Computed values

An isolated Al solute atom in ordered Hf0.5Ti0.5N in #123 was studied in r²SCAN (remark: it replaces Ti; with a chemical potential of -2.13 eV for the replaced atom), where its heat of solution from its element equals -0.42 eV.
Nb9Ni4Si in #140 was studied in r²SCAN, where its volume equals 15.4 Å³ per atom.
Within r²SCAN, Y2Mn5Co12 in #166 is found to have a net magnetic moment of 1.90 μB per atom.
Within Boltzmann equation in PET-MAD, on a structure that the potential relaxed and DFT didn't, ordered Ba0.5Sr0.5Te in #164 (temperature: 300) is found to have a mean lattice thermal conductivity at 300 K by the Boltzmann equation in a learned potential of 4.96 W/(m K), a lattice thermal conductivity in its best direction at 300 K by the Boltzmann equation in a learned potential of 4.99 W/(m K), a lattice thermal conductivity in its worst direction at 300 K by the Boltzmann equation in a learned potential of 4.94 W/(m K), a ratio of the best direction's lattice thermal conductivity to the worst's at 300 K by the Boltzmann equation in a learned potential of 1.01, a mean lattice thermal conductivity with one isotope of each element at 300 K by the Boltzmann equation in a learned potential of 5.12 W/(m K) and a mean width of the phonons, as a share of their frequency, at 300 K by the Boltzmann equation in a learned potential of 1.07 %.
LaPN2 in #15 was studied in r²SCAN, where its rms displacement at 298 K (La, a) equals 0.084 Å, its rms displacement at 298 K (La, b) equals 0.085 Å, its rms displacement at 298 K (La, c) equals 0.075 Å, its rms displacement at 298 K (P, a) equals 0.095 Å, its rms displacement at 298 K (P, b) equals 0.087 Å and its rms displacement at 298 K (P, c) equals 0.108 Å.
A configurationally random alloy of AgIn0.25Ga0.75Te2 in #122 was studied in r²SCAN+rVV10, where its mixing energy equals 2.5 meV/atom, its interaction parameter equals 0.053 eV per shared site, its density equals 5.96 g/cm³ and its volume above Vegard's law equals 0.0 %.
Within LAK, RaCaScPO6 in #216 is found to have a mean electron effective mass of 1.39 electron masses.
The (331) surface of BaSrAuAs in #216 (top layer half a plane of Au, then Ba and, on the other side, top layer half a plane of Au, then Sr) was studied in r²SCAN+rVV10, where its mean surface energy equals 0.72 J/m² and its mean tensile surface stress averaged over directions equals 1.0 N/m.
Within r²SCAN, BaMg6Au4 in #187 is found to have a formation energy of -0.57 eV per atom.
K2SrHfTe4 in #10 was studied in r²SCAN+rVV10, where its mean Bader charge (K) equals 0.79 e, its mean Bader charge (Sr) equals 1.44 e, its mean Bader charge (Hf) equals 1.92 e and its mean Bader charge (Te) equals -1.24 e.
ZnAl2GeN4 in #121 (temp. 300 K) was studied in r²SCAN, where its frequency below which heat is carried (50%) equals 94 cm-1 and its frequency below which heat is carried (90%) equals 282 cm-1.
TiMo2C3 in #194 was studied in PBEsol, where its resistivity at 300 K equals 23.0 μΩ cm.
Within HSE06, CNS2F5 in P-1 is found to have a calculated band gap of 4.45 eV.
SrCaTi2O6 in Pmc21 was studied in r²SCAN, where its strongest Raman line equals 63 cm-1, its strongest Raman line percent of area equals 15, its strongest Raman line efficiency equals 1300 ×10⁻⁹ per cm per sr, its total Raman efficiency equals 8800 ×10⁻⁹ per cm per sr and its mean electronic permittivity equals 5.44.
Ca3La2Mg4 in #164 was studied in r²SCAN, where its log moment slope with log volume equals -2.92 and its hydrostatic bulk modulus equals 27.9 GPa.
zinc-blende mercuric telluride was studied in B3LYP, where its bulk modulus equals 33 GPa. As measured, it has a bulk modulus of 42.3 GPa (zincblende).
Within r²SCAN, Li4WO5 in #2 (remark: without LO-TO splitting) is found to have a highest zone-center phonon frequency of 839 cm⁻¹.
Co2O(AsO4) in #15 was studied in r²SCAN, where its calculated band gap equals 0.40 eV.
Ga2SbOCl7 in #11 was studied in r²SCAN+rVV10, where its energy above hull equals 2 meV/atom, its cohesive energy equals 3.29 eV/atom, its density equals 3.00 g/cm³ and its formation energy with spin-orbit coupling equals -1.387 eV/atom.
Hf2ZrPt2 in #127 was studied in r²SCAN, where its electrons per atom (filled shells, Hf 5d) equals 3.0, its band centre from the Fermi level (filled shells, Hf 5d) equals -2.66 eV, its electrons per atom (filled shells, Zr 4d) equals 3.0, its band centre from the Fermi level (filled shells, Zr 4d) equals -1.66 eV, its electrons per atom (filled shells, Pt 5d) equals 8.8 and its band centre from the Fermi level (filled shells, Pt 5d) equals -4.12 eV.
Within r²SCAN, Y3SnS2 in P-3m1 is found to have an absorption of a small sphere in water (400 to 700 nm) of 32 μm²/μm³ and an absorption of a small sphere in water (700 to 1350 nm) of 8.2 μm²/μm³.
orthorhombic perovskite barium zirconium sulfide was studied in r²SCAN, where its shear modulus equals 36 GPa and its Young's modulus equals 94 GPa. Measurements on BaZrS3 (Pnma) find a Young's modulus of 84.2 GPa (single crystal, nanoindentation).
Within r²SCAN+rVV10, BAsO3 in #14 is found to have a hole density of states mass of 6.0 m_e, an effective density of valence states at 300 K of 3.7e+20 per cm³ and a distance to the next valence band of 0.10 eV.
CoV2O6 (cobalt metavanadate) in #15 was studied in r²SCAN+U, where its elastic constant (C44) equals 23.5 GPa, its elastic constant (C55) equals 34.2 GPa, its elastic constant (C66) equals 46.6 GPa, its elastic constant (C15) equals -0.9 GPa, its elastic constant (C25) equals -6.2 GPa and its elastic constant (C35) equals -1.6 GPa.